## rock-salt ScSb [Fm-3m, no. 225]
PET-OMAD-S (machine-learned potential) results
remark: doubtful: differences from other cells or methods may come from unequal k-meshes, smearings or other settings
mean linear thermal expansion coefficient at 300 K: 13.97 10⁻⁶/K
mean Grüneisen parameter at 300 K: 1.766

## RuOsSi2 [Fm-3m], wavelength: 633, thickness: 10
PBEsol results
least plasma energy over polarisations: 6.10 eV
ratio of the second-greatest to the greatest of the three principal plasma energies: 1
reflectance at 633 nm: 38 %
plasmonic quality −ε1/ε2 at 633 nm: 0.00
lightness L*: 69
redness a*: 1

## LiZrTe2 [R-3m, no. 166]
HSE06 results
volume: 24.8 Å³/atom

## rhombohedral perovskite LaAlO3, temperature: 300
Boltzmann equation in PET-MAD, on a structure that the potential relaxed and DFT didn't results
mean lattice thermal conductivity at 300 K by the Boltzmann equation in a learned potential: 11.69 W/(m K)
lattice thermal conductivity in its best direction at 300 K by the Boltzmann equation in a learned potential: 12.84 W/(m K)
lattice thermal conductivity in its worst direction at 300 K by the Boltzmann equation in a learned potential: 11.12 W/(m K)
ratio of the best direction's lattice thermal conductivity to the worst's at 300 K by the Boltzmann equation in a learned potential: 1.16
mean lattice thermal conductivity with one isotope of each element at 300 K by the Boltzmann equation in a learned potential: 11.70 W/(m K)
mean width of the phonons, as a share of their frequency, at 300 K by the Boltzmann equation in a learned potential: 2.1 %
experiment: thermal conductivity = 0.32 W/(cm K) (single crystal, substrate at superconducting YBCO bolometer operating temperature)

## MoO3 [R3c]
DD-r²SCANH with spin-orbit coupling results
excess of the least direct gap over the band gap by DD-r2SCANH: 0.09 eV

## Cs2LiYBi2 [P42/nmc, no. 137]
r²SCAN+rVV10 results
density: 5.43 g/cm³
energy above competing phases: -29 meV/atom
cohesive energy: 2.90 eV/atom

## WIr2Cu [P4/mmm, no. 123], constrained to the WIr2Al lattice
PBEsol results
phonon-limited resistivity at 300 K: 14.4 μΩ cm

## Li4TiO4 [P-421c, no. 114]
r2SCAN results
density: 2.74 g/cm³
energy above competing phases: 91 meV/atom
cohesive energy: 4.98 eV/atom

## SrCuSbF [P4/nmm, no. 129]
r²SCAN+rVV10 results
density: 5.96 g/cm³
cohesive energy: 4.32 eV/atom
states at Fermi level: 0.222 per eV per atom

## RbO2 [I4/mmm, no. 139]
PBEsol results
lowest optical phonon at the zone centre (negative if imaginary): 147.2 cm⁻¹

## KBrF4 [I4/mcm, no. 140]
HSE06 results
computed band gap: 5.11 eV

## HfPtSi [Pnma, no. 62]
PET-OMAD-S (machine-learned potential) results
shear modulus (Hill average): 93.16 GPa
Young's modulus (Hill average): 239.7 GPa
Poisson's ratio (Hill average): 0.287
longitudinal speed of sound in a polycrystal: 4.703 km/s
transverse speed of sound in a polycrystal: 2.572 km/s
elastic Debye temperature: 340.4 K

## Li2CuO3 [C2/m, no. 12]
r2SCAN results
energy of formation: -1.31 eV/atom

## Zr2Ni [I4/mcm, no. 140], pressurized to 6 GPa
r2SCAN results
density of states within about 0.2 eV of the Fermi level: 0.898 states/eV per atom
Drude plasma energy (mean over directions): 3.461 eV
Drude plasma energy (in the basal plane): 3.644 eV
Drude plasma energy (along c): 3.062 eV
resistivity times mean free path, ρλ (mean over directions): 12.87 10⁻¹⁶ Ω m²
resistivity times mean free path, ρλ (in the basal plane): 12.23 10⁻¹⁶ Ω m²

## Na2CdSnS4 [I-42m, no. 121]
r2SCAN results
remark: without LO-TO splitting
top optical phonon: 346 cm-1

## ordered Sn0.5Si0.5O2 [Cmmm, no. 65]
PBE+D3 results
computed band gap: 1.63 eV

## TlBr2F [C2/m, no. 12]
r²SCAN+rVV10 results
energy of formation: -1.03 eV/atom

## Be4OF6 [C2, no. 5]
r²SCAN+rVV10 results
volume: 9.4 Å³/atom

## Rb2AuSb [Cmcm, no. 63], temperature: 300
self-consistent phonons (a learned potential corrected by r²SCAN+rVV10, on DFT's structure as the potential relaxed it when warm) results
temperature from which it is stable by SCPH in a potential corrected to r2SCAN: 0.0 K

## Lu2CrFeSi4 [Amm2], no spin
r2SCAN results
bulk modulus: 126 GPa

## CrSnSbO6 [P42nm, no. 102]
r²SCAN+U results
density: 6.38 g/cm³
energy above competing phases: -4 meV/atom

## BN [P-6m2, no. 187], (0001) in-plane biaxial strain of -1.5%
rev-vdW-DF2 results
volume: 8.6 Å³/atom
experiment: unstrained BN (F-43m): volume = 5.91 Å³/atom (diffraction)

## ordered Mg0.5Zn0.5Se [R3m, no. 160]
MACE-MPA-0 (machine-learned potential) results
volume: 25.5 Å³/atom

## K2Mg2H3F3 [R-3m, no. 166]
r²SCAN+rVV10 results
computed band gap: 5.09 eV